Simulation summary

Crystal  Space group  Case  Method  Remark  Result  experiment
AgGa3P2Se2  P-4m2  -  HLE16  doubtful  hole mass (harmonic mean over directions) 0.496 m_e  -
Ba4IrCuZn2(11-20) slab  No. 187  t_film = 4.4 Å  HSEsol  doubtful: it includes the strain energy of another functional's geometry  surface energy 0.47 J/m²  -
Sr2HfGeO6  No. 123  -  r²SCAN  -  electrons per atom (filled shells, Hf 5d) 1.8; band centre from the valence band top (filled shells, Hf 5d) -3.35 eV; electrons per atom (filled shells, Ge 4s) 0.6; band centre from the valence band top (filled shells, Ge 4s) -7.68 eV; electrons per atom (filled shells, Ge 4p) 1.0; band centre from the valence band top (filled shells, Ge 4p) -4.49 eV  -
bcc Fe  Im-3m  -  r²SCAN  -  elastic constant C12 162.1 GPa; elastic constant C44 101.1 GPa; largest spin moment on one atom 2.716 μB; Poisson's ratio (Hill average) 0.340; longitudinal speed of sound in a polycrystal 5.896 km/s; transverse speed of sound in a polycrystal 2.903 km/s  C12 135 GPa (single crystal, 293 K), C44 116 GPa (bcc, 250 K), ordered moment 2.18 μB (for Fe, spin moment, 3d plus 4s, neutron diffraction), Poisson's ratio 0.29 (α, 298 K), longitudinal speed of sound 5.94 km/s (polycrystal), transverse speed of sound 3224 m/s (293 K)
CaPbScIn  No. 216  -  PBEsol  -  formation energy -0.40 eV per atom  -
Sc3ZnIn2  P4/mmm  -  r²SCAN  -  shear modulus 39.7 GPa; Young's modulus 101 GPa; Poisson ratio 0.28; density 5.67 g/cm³; hydrostatic bulk modulus 75.7 GPa; universal anisotropy index 2.8  -
DyCl3  No. 12  -  r2SCAN+rVV10  4f moments left out  magnetic moment 0.00 μB per atom  -
Cs3La2DyS6  No. 12  -  r2SCAN+rVV10  -  electron density of states mass 1.2 m_e; effective density of conduction states at 300 K 3.5e+19 per cm³; distance to the next conduction band 0.43 eV; hole mass 1.5 m_e; hole density of states mass 2.9 m_e; effective density of valence states at 300 K 1.3e+20 per cm³  -
LuYCr2O8  No. 22  -  r2SCAN+U  -  volume 12.9 Å³ per atom  -
MoO3  Cc  -  HISS  -  volume 13.8 Å³ per atom  MoO3 (Pnma): volume 12.68 Å³/atom (diffraction)
PdSnSe4  No. 12  -  r2SCAN+rVV10  -  nearest neighbours (Pd–Se) 2.53 Å; nearest neighbours (Sn–Se) 2.68 Å  -
WMoCr2  P4/mmm  -  r²SCAN  -  elastic constant (C11) 498 GPa; elastic constant (C12) 146 GPa; elastic constant (C13) 146 GPa; elastic constant (C33) 498 GPa; elastic constant (C44) 109 GPa; elastic constant (C66) 109 GPa  -
BiI2F  No. 71  -  r2SCAN shifted to the HSE06 gap+SOC  -  theoretical onset above band gap 0.12 eV; onset of direct absorption at 10 per μm 2.27 eV; direct absorption at 589 nm 0.00 per μm; efficiency of an ideal solar cell 0.5 μm thick by direct absorption 18.4 %  -
Y2NiMnO6  No. 12  -  r2SCAN+U  -  elastic constant (C44) 76.3 GPa; elastic constant (C55) 88.2 GPa; elastic constant (C66) 25.7 GPa; elastic constant (C15) -15.8 GPa; elastic constant (C25) -25.8 GPa; elastic constant (C35) -40.9 GPa  -
MgNiSiO4  Imma  -  r2SCAN+U  -  mean linear thermal expansion at 300 K in the full quasi-harmonic approximation by r2SCAN+U 6.3 10⁻⁶/K; share of the positive part of the expansion at 300 K that modes with a negative Grüneisen parameter cancel, by r2SCAN+U 0.00 %  -
KS2AtO8  No. 12  -  r²SCAN  -  mean Bader charge (K) 0.91 e; mean Bader charge (S) 4.02 e; mean Bader charge (At) 1.86 e; mean Bader charge (O) -1.35 e  -